First-principles data

β-tellurium(IV) oxide (space group Pbca, No. 61), -1.5% biaxial strain in the (001) plane by HSE06+D3 → calculated energy band gap 3.4 eV; vs measured: unstrained TeO2 (Pbca): optical gap 3.7 eV (optical absorption)
CaCl2 (space group Pbca) by hybrid DFT (HSE06) → calculated energy band gap 7.1 eV; vs measured: CaCl2 (Pnnm): band gap 10.5 eV (single crystal, XPS and quantum yield)
LaEuCuO4 (space group I4mm) by hybrid DFT (HSE06) → calculated energy band gap 2.4 eV
SmAlO3 (space group Pnma) by optB86b-vdW (remark: 4f levels left out) → calculated energy band gap 4.7 eV
C10H12AgN5O3 (space group C2/c, No. 15) by hybrid DFT (HSE06) → calculated energy band gap 4.0 eV
BeAl2SiP4 (space group I-42m) by HISS → calculated energy band gap 2.4 eV
SrNbO2N (strontium niobium oxynitride) (space group Ima2, No. 46) by hybrid DFT (HSE06) → calculated energy band gap 2.6 eV; vs measured: SrNbO2N (alloy, I4/mcm): band gap 1.9 eV (optical absorption edge)
CsBiSiO4 (space group P21/m) by hybrid DFT (HSE06) → calculated energy band gap 4.9 eV
MnCo2NiGa4 (space group R-3m, No. 166) by DFT (r2SCAN) → calculated energy band gap 0.0 eV
Ag3BiS3 (space group R3c, No. 161) by hybrid DFT (HSE06) → calculated energy band gap 1.6 eV
LiNbO3-type magnesium titanium trioxide (space group R3c, No. 161) by rSCAN → calculated energy band gap 4.1 eV; vs measured: MgTiO3 (geikielite, R-3): band gap 3.7 eV
Ca2HgSi (space group Fm-3m) by hybrid DFT (HSE06) → calculated energy band gap 0.1 eV
CsAsF4 (cesium tetrafluoroarsenite) (space group P2_1, No. 4) by DFT (r2SCAN) → calculated energy band gap 5.2 eV
Cu2CoTeO6 (space group C2/c, No. 15) by hybrid DFT (HSE06) → calculated energy band gap 1.6 eV
Y2WMnSi2C (space group Cm, No. 8) by DFT (r2SCAN) → calculated energy band gap 0.0 eV
BaAu(HF2)F4 (space group P-1) by hybrid DFT (HSE06) → calculated energy band gap 4.7 eV